Q: What does r²SCAN give for Cu2RhGa [F-43m]?
A: The energy above hull (E_hull) is 97 meV per atom, the atomization energy per atom is 4.28 eV atom⁻¹, the electronic density of states at the Fermi level N(EF) is 0.44 per eV per atom, the bare Sommerfeld coefficient is 4.20 mJ/(mol K²) and the density is 9.82 g/cc.

Task: estimate the r²SCAN result for Ti5Nb5Sn6 [Amm2].
Answer: energy above hull (E_hull) 54 meV per atom, atomization energy per atom 4.96 eV atom⁻¹, electronic density of states at the Fermi level N(EF) 0.58 per eV per atom, bare Sommerfeld coefficient 21.9 mJ/(mol K²), density 7.69 g/cc and formation energy with SOC -0.270 eV atom⁻¹

Q: What does r²SCAN give for PtCu3 [I4/mmm]?
A: The energy above hull (E_hull) is 16 meV per atom, the atomization energy per atom is 4.48 eV atom⁻¹, the electronic density of states at the Fermi level N(EF) is 0.31 per eV per atom, the bare Sommerfeld coefficient is 2.88 mJ/(mol K²), the density is 12.78 g/cc and the formation energy with SOC is -0.131 eV atom⁻¹.
In experiments on PtCu3 (Pm-3m), the formation enthalpy is -43.2 kJ/mol.

Task: estimate the r²SCAN result for Ta3VMo [C2/m].
Answer: energy above hull (E_hull) 48 meV per atom, atomization energy per atom 6.93 eV atom⁻¹, electronic density of states at the Fermi level N(EF) 0.80 per eV per atom, bare Sommerfeld coefficient 9.50 mJ/(mol K²), density 13.67 g/cc and formation energy with SOC -0.098 eV atom⁻¹